{"compound": "SrLaCuAlO5", "space_group": "No. 57", "method": "HSE06", "computed least direct gap [eV]": 2.95}
{"compound": "ErMo2SbO9", "space_group": "No. 15", "method": "r2SCAN", "bulk over shear modulus": 1.79, "longitudinal sound speed [km/s]": 4.33, "transverse sound speed [km/s]": 2.45, "mean sound speed [km/s]": 2.73, "Debye temperature [K]": 327, "minimum lattice thermal conductivity [W/(m K)]": 0.83}
{"compound": "V12ZnSn3", "space_group": "No. 47", "method": "r2SCAN", "electrons per atom (filled shells, V 3d)": 4.0, "band centre from the Fermi level (filled shells, V 3d) [eV]": -1.50, "electrons per atom (filled shells, Zn 3d)": 9.9, "band centre from the Fermi level (filled shells, Zn 3d) [eV]": -7.04, "electrons per atom (filled shells, Sn 5s)": 1.3, "band centre from the Fermi level (filled shells, Sn 5s) [eV]": -8.64}
{"compound": "Cu3PO4 (copper(I) phosphate)", "space_group": "No. 164", "method": "r2SCAN", "gap slope with pressure [meV/GPa]": -37.3, "computed gap slope with log volume [eV]": 2.09, "computed least direct gap slope with log volume [eV]": 1.59, "hydrostatic bulk modulus [GPa]": 56.2}
{"compound": "rock-salt chromium(II) selenide", "experiment": "CrSe (P63/mmc): volume = 17.97 Å³/atom (diffraction)", "method": "r2SCAN", "volume [Å³ per atom]": 18.8}
{"compound": "CaCuTeF", "space_group": "No. 129", "system": "under biaxial strain of -1.5% in the (001) plane", "method": "GW (G₀W₀@HSE06)", "computed band gap [eV]": 2.97}
{"compound": "Ag3AsS3 (silver thioarsenite)", "space_group": "No. 15", "method": "r2SCAN", "mean electron effective mass [electron masses]": 1.50}
{"compound": "rutile magnesium fluoride", "space_group": "No. 136", "system": "under biaxial strain of -3% in the (001) plane", "experiment": "unstrained MgF2 (P42/mnm): a = 4.621, c = 3.053 Å, density = 3.18 g/cm³ (Irtran-1)", "method": "r2SCAN", "lattice constant a [Å]": 4.467, "lattice constant c [Å]": 3.099, "density [g/cm³]": 3.346, "mean distance to the nearest neighbour [Å]": 1.920, "shortest distance from Mg to its first shell of neighbours [Å]": 1.920, "longest distance from Mg to its first shell of neighbours [Å]": 1.984}
{"compound": "KLuW2O8 (potassium lutetium tungstate)", "space_group": "No. 15", "system": "neutral vacancy on the Lu sublattice, 48-site supercell", "method": "r2SCAN+D3(BJ)-ATM", "net spin moment of the cell [μB]": 3, "largest spin moment on one atom [μB]": 0.667}
{"compound": "CsCeCrO4", "space_group": "No. 74", "method": "r2SCAN+U shifted to the HSE06 gap", "refractive index at 589 nm (along a)": 2.11, "refractive index at 589 nm (along b)": 2.27, "refractive index at 589 nm (along c)": 2.27}
{"compound": "weberite-type Na2Te2O7", "system": "conduction electrons", "method": "r2SCAN + SOC", "Seebeck coefficient at 900 K (doping 1e+18 per cm³) [μV/K]": -536, "Seebeck coefficient at 900 K (doping 1e+19 per cm³) [μV/K]": -340, "Seebeck coefficient at 900 K (doping 1e+20 per cm³) [μV/K]": -158}
{"compound": "Hf2PdAg3", "space_group": "No. 99", "method": "PBEsol", "lowest optical phonon at the zone centre (negative if imaginary) [cm⁻¹]": 80.03, "resistivity from phonons at 300 K (in the basal plane) [μΩ cm]": 28.26, "resistivity from phonons at 300 K (along c) [μΩ cm]": 82.66, "electron-phonon coupling constant λ": 0.343, "electrons' mean free path at 300 K [nm]": 7.209}
{"compound": "BaPt2SnBi", "space_group": "No. 11", "method": "r2SCAN+rVV10", "electrons per atom (filled shells, Ba 5p)": 6.0, "band centre from the Fermi level (filled shells, Ba 5p) [eV]": -13.52, "electrons per atom (filled shells, Pt 5d)": 9.2, "band centre from the Fermi level (filled shells, Pt 5d) [eV]": -3.25, "electrons per atom (filled shells, Sn 5s)": 1.5, "band centre from the Fermi level (filled shells, Sn 5s) [eV]": -7.59}
{"compound": "PbYCuO3", "space_group": "No. 63", "method": "r2SCAN", "volume [Å³ per atom]": 16.2}
{"compound": "V4CH3", "space_group": "No. 166", "method": "r2SCAN", "plasma frequency [eV]": 3.18, "rms Fermi velocity [×10⁵ m/s]": 2.32, "resistivity times mean free path [×10⁻¹⁶ Ω m²]": 12.1, "lowest plasma frequency [eV]": 2.54, "highest plasma frequency [eV]": 3.45, "resistivity times mean free path along best axis [×10⁻¹⁶ Ω m²]": 10.4}
{"compound": "LaGe (lanthanum monogermanide)", "space_group": "No. 63", "method": "r2SCAN", "absorption of a small sphere in water (400 to 700 nm) [μm²/μm³]": 12, "absorption of a small sphere in water (700 to 1350 nm) [μm²/μm³]": 6.1}
{"compound": "CaTi2O5", "space_group": "No. 55", "system": "interstitial Ti", "method": "r2SCAN with HSE06 band edges", "remark": "further charges may be stable", "zero phonon line (hole capture at charge +3) [eV]": 2.82, "relaxation energy (hole capture at charge +3) [eV]": 1.07, "emission peak if radiative (hole capture at charge +3) [eV]": 1.75, "emission width at 300 K (hole capture at charge +3) [eV]": 0.65}
{"compound": "Y2HfAs3", "space_group": "No. 164", "method": "r2SCAN", "states at the Fermi level [per eV per atom]": 0.25}
{"compound": "LiAgF4", "space_group": "No. 15", "method": "r2SCAN", "formation energy [eV per atom]": -1.89}
{"compound": "a-Ge–Sb–Se (22 at.% Ge, 22 at.% Sb and 56 at.% Se)", "method": "r2SCAN", "remark": "a learned potential made the glass", "static dielectric constant": 17.542}
{"compound": "Sr2NiPt3Sn4", "space_group": "P-4m2", "method": "r2SCAN", "states at the Fermi level per eV per atom of its element (Sr 4d)": 0.41, "states at the Fermi level per eV per atom of its element (Ni 3d)": 0.68, "states at the Fermi level per eV per atom of its element (Pt 5d)": 0.25, "states at the Fermi level per eV per atom of its element (Sn 5s)": 0.042, "states at the Fermi level per eV per atom of its element (Sn 5p)": 0.44}
{"compound": "RuTeCl", "space_group": "No. 2", "system": "P-1 ordering, 54% unlike pairs", "method": "rev-vdW-DF2", "volume [Å³ per atom]": 22.6}
{"compound": "Hf2TiInN", "space_group": "No. 123", "method": "r2SCAN", "field gradient Vzz (N) [×10²¹ V/m²]": -2.10, "field gradient's asymmetry (N)": 0.00, "quadrupole coupling size (N) [MHz]": 1.04, "highest NQR line (N) [MHz]": 0.780}
{"compound": "PaAs2", "space_group": "No. 129", "method": "r2SCAN+rVV10", "shear modulus [GPa]": 65, "Young's modulus [GPa]": 165}